Simulation summary

| formula | space group | case | functional | remark | result | experiment |
|---|---|---|---|---|---|---|
| orthorhombic tridymite (SiO2) | C222_1, orthorhombic | shear strain of +1.8% between the [001] and [100] directions | PBEsol | - | CBM effective mass 0.55 mₑ | SiO2 (amorphous): electron mass = 0.5 m_e (film, tunnelling effective mass, thermally grown thin oxide, Fowler-Nordheim tunnelling) |
| Ba2CaH6 | Fm-3m, cubic | - | PET-OMAD-S+D3(BJ) (machine-learned potential) | - | G_VRH 18.29 GPa; E_Hill 45.40 GPa; C11 62.70 GPa; C12 12.54 GPa; C44 14.77 GPa; Hill-averaged Poisson ratio 0.241 | - |
| BiSiTe3 | R-3, rhombohedral | - | HSE06+D3 | - | calculated smallest direct band-gap energy E_g,dir 1.07 eV; ρ 6.63 g/cm^3; decomposition energy (negative if stable) -39 meV atom⁻¹ | band gap = 0.25 eV (infrared absorption edge) |
| Pb2FeMoO6 | Fm-3m, cubic | fixed Ba2FeMoO6 cell | r2SCAN | - | electronic DOS in a window of about ±0.2 eV centered on the Fermi energy 0.205 states/eV per atom; spin polarization around the Fermi energy -100 %; maximum local spin moment 3.941 μB | - |
| BaLaAgSe3 | Cmcm | electrons | HSE06 + SOC | - | 300 K Seebeck coefficient when doped to 1e+18 carriers per cubic centimeter -451 uV/K; 300 K Seebeck coefficient when doped to 1e+19 carriers per cubic centimeter -256 uV/K; 300 K Seebeck coefficient when doped to 1e+20 carriers per cubic centimeter -93 uV/K; 300 K Seebeck coefficient when doped to 1e+21 carriers per cubic centimeter -25 uV/K | - |
| CsSb2Se4 | P-1 | - | r2SCAN+rVV10 | - | elastic tensor component C11 30.3 GPa; elastic tensor component C12 12.8 GPa; elastic tensor component C13 15.0 GPa; elastic tensor component C22 51.8 GPa; elastic tensor component C23 17.8 GPa; elastic tensor component C33 37.1 GPa | - |
| C19H11Cl2N3O2S | P-1, triclinic | - | r2SCAN+rVV10 | - | N 2p orbital occupancy per atom 3.2; N 2p-band center vs. VBM (occupied states) -5.50 eV; S 3p orbital occupancy per atom 3.9; S 3p-band center vs. VBM (occupied states) -3.64 eV; Cl 3p orbital occupancy per atom 5.0; Cl 3p-band center vs. VBM (occupied states) -3.43 eV | - |
| La3NSe3 | Pnma, orthorhombic | - | r2SCAN+rVV10 and r2SCAN | - | Fröhlich polaron constant α of conduction electrons 1.49; electron polaron stabilization energy 48 meV; polaronic electron mass 0.75 mₑ; hole Fröhlich coupling constant 1.72; stabilisation energy of the hole polaron 56 meV; polaron-renormalised hole mass 1.0 mₑ | - |
| AlB2N3 | P6_3mc, hexagonal | under biaxial strain of -1.5% in the (0001) plane, other dimensions fixed | PBEsol | - | elastic strain energy 7.986 meV atom⁻¹; avg. in-plane stress (+ = tension) -11.52 GPa | - |
| YPuO4 | P4/mmm, tetragonal | - | r2SCAN | - | CBM effective mass 1.80 mₑ | - |
| ScUSe3 | Cmcm, orthorhombic | - | r2SCAN | - | average QTAIM atomic volume of Sc 10.8 Å³; average QTAIM atomic volume of U 21.7 Å³; average QTAIM atomic volume of Se 29.7 Å³ | - |
| Ca3P2F4 | Pmm2, orthorhombic | - | r2SCAN | - | G 34 GPa; E 88 GPa | - |
| PtSn2 | P21/c | (010) surface, 13.1 Å film | PET-OMat-S (machine-learned potential) | - | E_surf 0.6 J/m² | - |
| MnCu5Ge2 | P4/mmm, tetragonal | - | r2SCAN | - | principal component of the electric field gradient at the manganese site -0.15 ×10²¹ V/m²; manganese electric field gradient (EFG) asymmetry parameter 0.00; unsigned quadrupole coupling constant (QCC) of Mn 1.18 MHz; highest-frequency Mn NQR line 0.355 MHz | - |
| luzonite-type InGa3N4 | - | p-type conduction | r2SCAN + SOC | - | 600 K Seebeck coefficient when doped to 1e+18 carriers per cubic centimeter 747 uV/K; 600 K Seebeck coefficient when doped to 1e+19 carriers per cubic centimeter 549 uV/K; 600 K Seebeck coefficient when doped to 1e+20 carriers per cubic centimeter 352 uV/K; 600 K Seebeck coefficient when doped to 1e+21 carriers per cubic centimeter 163 uV/K | - |
| wurtz-stannite AgCd2GaSe4 | - | - | LAK | doubtful: it includes the strain energy of another functional's geometry | enthalpy of formation -0.7 eV per atom | - |
| NiSiSe3 | C2/m | at 300 K | r2SCAN+rVV10 | - | lattice contribution to the thermal conductivity parallel to a 1.0 W m-1 K-1; lattice thermal conductivity along the b axis 26 W m-1 K-1; κ_L,c 1.2 W m-1 K-1 | - |
| CuAlBr4 | P-42c, tetragonal | hydrogen in an interstitial position | DD-RSH-CAM | - | donor level (+1/0) above E_v 2.43 eV; donor level (+1/0) below E_c 3.68 eV; acceptor level (0/-1) above E_v 3.74 eV; acceptor level (0/-1) below E_c 2.38 eV | - |
| HfPtS4 | P-3m1 | - | PBEsol | - | calculated minimum direct energy gap 1.305 eV | - |
| Ag3PdF6 | Fmmm, orthorhombic | - | HSE06 | - | calculated smallest direct band-gap energy E_g,dir 1.84 eV | - |
| CdZn3S4 | P-43m, cubic | electrons in the conduction band | HSE06 + SOC | - | peak τ-scaled power factor σS²/τ at room temperature 1.8 ×10¹⁰ W/(m K² s); peak τ-scaled power factor σS²/τ at 600 K 4.9 ×10¹⁰ W/(m K² s); peak τ-scaled power factor σS²/τ at 900 K 8.8 ×10¹⁰ W/(m K² s) | - |
| Ca2La2Ir | P4/mmm, tetragonal | - | r2SCAN | - | mean atomic volume 37 A^3/atom | - |
| In3GaP3Sb | R3m, rhombohedral | -1.5% [1-100] uniaxial strain | PET-OMat-S (machine-learned potential) | - | elastic strain energy 1.502 meV atom⁻¹; σ_uniaxial (tensile > 0) -1.180 GPa | - |
| monoclinic Sm2O3 | - | r2SCAN-optimized structure | r2SCANh | 4f levels left out | calculated smallest direct band-gap energy E_g,dir 5.22 eV | Sm2O3 (B-form, C2/m): optical gap = 5.04 eV (film, 298 K, UV absorption edge) |